Within PBEsol with the coupling to phonons, L12 PdCu3 (Pm-3m) is found to have a Sommerfeld coefficient of 4.28 mJ/(mol K²). In the lab, PdCu3 (disordered fcc (A1), Fm-3m) shows a Sommerfeld coefficient of 3.08 mJ/(mol K²). Within PBEsol with the coupling to phonons, PdBi (P63/mmc) is found to have a Sommerfeld coefficient of 3.40 mJ/(mol K²). As measured, PdBi (P21) has a Sommerfeld coefficient of 4.42 mJ/(mol K²) (below 5 K, from the heat capacity, on a single crystal). Within PBEsol with the coupling to phonons, B2 ScPt (Pm-3m) is found to have a Sommerfeld coefficient of 5.40 mJ/(mol K²). In experiments on it, the Sommerfeld coefficient is 2.64 mJ/(mol K²) (CsCl type). C11b niobium disilicide was studied in PBEsol with the coupling to phonons, where its Sommerfeld coefficient equals 2.81 mJ/(mol K²). In experiments on NbSi2 (P6222), the Sommerfeld coefficient is 3.45 mJ/(mol K²) (low-temperature specific heat). Within PBEsol with the coupling to phonons, LaCoGe3 (I4mm) is found to have a Sommerfeld coefficient of 5.61 mJ/(mol K²). Experimentally, it has a Sommerfeld coefficient of 4.4 mJ/(mol K²). SrPtAs (P6_3/mmc) was studied in PBEsol with the coupling to phonons, where its Sommerfeld coefficient equals 8.94 mJ/(mol K²). Experimentally, it has a Sommerfeld coefficient of 7.32 mJ/(mol K²). LaRu2P2 (I4/mmm) was studied in PBEsol with the coupling to phonons, where its Sommerfeld coefficient equals 9.26 mJ/(mol K²). In the lab, it shows a Sommerfeld coefficient of 11.5 mJ/(mol K²) (by heat capacity, on single crystals). Ti3SiC2 (P63/mmc) was studied in PBEsol with the coupling to phonons, where its Sommerfeld coefficient equals 6.48 mJ/(mol K²). Experimentally, Ti3SiC2 (P63/mmc) has a Sommerfeld coefficient of 5.208 mJ/(mol K²).